| compound | symmetry | system | observed | functional | remark | result |
|---|---|---|---|---|---|---|
| tetragonal CuAlTe2(110)/tetragonal AlInAs2(100) [zincblende (110)] junction, coincidence cell 3 | - | - | - | r²SCAN+rVV10 with dielectric-dependent hybrid r²SCAN band edges | this method missed its lab check | valence band discontinuity ΔEv (positive if higher in CuAlTe2) 0.18 eV; conduction band discontinuity ΔEc (positive if higher in CuAlTe2) 0.83 eV |
| PdLaSi | I41md, no. 109 | (1 1 0) surface plane, 12.0 Å thick film | - | r²SCAN | - | nearest-neighbor distance averaged over all atoms 2.655 Å; height difference between the highest and lowest nuclei in the film 10.32 Å; min. internuclear distance 2.354 Å |
| 2H-WS2 | P63/mmc | interstitial H | - | HSE06 | - | no-phonon line energy for hole trapping by the defect in charge state 0 1.08 eV; relaxation energy for hole capture in charge state 0 0.72 eV; mean energy of the phonons coupled to hole capture by a centre of charge 0 51 meV; lower bound on the electron–phonon coupling strength (Huang–Rhys S) for hole capture at defect charge 0 14.1; classical barrier for nonradiative hole capture in charge state 0 0.05 eV |
| Be10O7N2 | R3m | - | - | r²SCAN | - | bulk modulus B 222 GPa |
| PtBaBr5 | C2/c, no. 15 | - | - | r²SCAN+rVV10 | - | mean Bader atomic volume of barium 28.2 Å³; mean Bader atomic volume of platinum 17.8 Å³; mean Bader atomic volume of bromine 31.6 Å³ |
| V3C | Pmmn, no. 59 | - | - | optB88-vdW | - | DOS within ~0.2 eV of EF 0.616 states/eV per atom |
| Pd4ZrCa3 | P4/mmm, no. 123 | - | - | r²SCAN | - | width of the hyperbolic frequency range 0.00 eV; mean interband ε″ (800–2500 nm) 44 |
| LuAP (AlLuO3) | - | T = 600 K | - | r²SCAN | - | percentage ratio of third-order to harmonic forces under classical thermal sampling 17; % of heat-carrying phonon scattering from 4ph processes 10; coherences' conductivity κC as a percentage of total lattice thermal conductivity 15 |
| TcCeSrN4 | P21/m, no. 11 | - | - | r²SCAN | - | separation of the two highest valence bands in the VBM spin channel 2.03 eV |
| Na8HfP4 | Fd-3m | - | - | r²SCAN | - | bulk modulus B 29 GPa |
| BaSb2O4 | R-3m | - | - | rVV10 | - | cell volume per atom 20 Å3/atom |
| YLaKRbO4 | P2/m, no. 10 | - | - | HSE06 | - | theoretical band-gap energy 4.8 eV |
| Sr2As | I4/mmm, no. 139 | - | - | r²SCAN+rVV10 | - | rms atomic displacement of strontium per Cartesian direction at 298 K 0.126 Å; rms atomic displacement of arsenic per Cartesian direction at 298 K 0.107 Å |
| Zr0.49Hf0.28Ta0.23O2.115 glass | - | - | - | r²SCAN+rVV10 | a learned potential made the glass | mass density 7.34 g cm⁻³ |
| AgBa2Si | R3m, no. 160 | - | - | r²SCAN+rVV10 | - | vertical distance between the top and bottom atoms of a layer 4.11 Å; layer strain upon isolation from the bulk 0.0 %; repeat distance per layer in the bulk 8.44 Å; closest atomic contact between neighboring layers 5.05 Å |
| Sr2PdO3 | C2/c | - | Sr2PdO3 (Immm): volume = 15.10 Å³/atom (diffraction) | r²SCAN | - | cell volume per atom 15 Å3/atom |
| Cr3MnMg2S8 | R-3m, no. 166 | - | - | r²SCAN | - | electric field gradient Vzz at Mg -0.08 ×10²¹ V/m²; electric field gradient asymmetry η at the magnesium nucleus 0.00; Mg quadrupolar coupling constant CQ (absolute value) 0.396 MHz; highest NQR transition frequency for Mg 0.119 MHz; electric field gradient Vzz at Mn -0.97 ×10²¹ V/m²; electric field gradient asymmetry η at the manganese nucleus 0.00 |
| W2TaTlTe6 | P-62m, no. 189 | - | - | r²SCAN+rVV10 | - | cell volume per atom 30 Å3/atom |
| ZnNi2O4 | Cm | - | - | HSE06 | - | maximum absolute site-projected moment within Ni spheres 1.69 Bohr magnetons; maximum absolute site-projected moment within O spheres 0.16 Bohr magnetons |
| ordered Cd0.5Zn0.5S | Pmc21, no. 26 | nitrogen substitutional on sulfur, 2b site (0.5, 0.35, 0.85), under growth conditions most favorable to the defect | - | r²SCAN with HSE06 band edges | - | formation energy for EF in the middle of the band gap 2.46 eV |
| SnAl3La2 | Pmm2, no. 25 | - | - | r²SCAN | - | real part of the relative permittivity at 633 nm 0.13; imaginary dielectric function ε2(633 nm) 15 |
| CsScH2P2O8 | P21/c, no. 14 | - | - | r²SCAN with spin–orbit coupling | - | spin splitting ΔEVB 0.00 meV; linear-in-k valence-band spin-splitting parameter 0.00 eV Å; conduction-band spin splitting 0.00 meV; linear spin-splitting coefficient of the conduction band 0.00 eV Å |
| Cu3O3F | P-1, no. 2 | - | - | r²SCAN | - | C24 -6.2 GPa; C25 -2.2 GPa; C26 27.7 GPa; C34 -14.2 GPa; C35 11.5 GPa; C36 4.2 GPa |
| PbNb4C2 | R-3m, no. 166 | - | - | r²SCAN+rVV10 | - | E_f -0.4 eV per atom |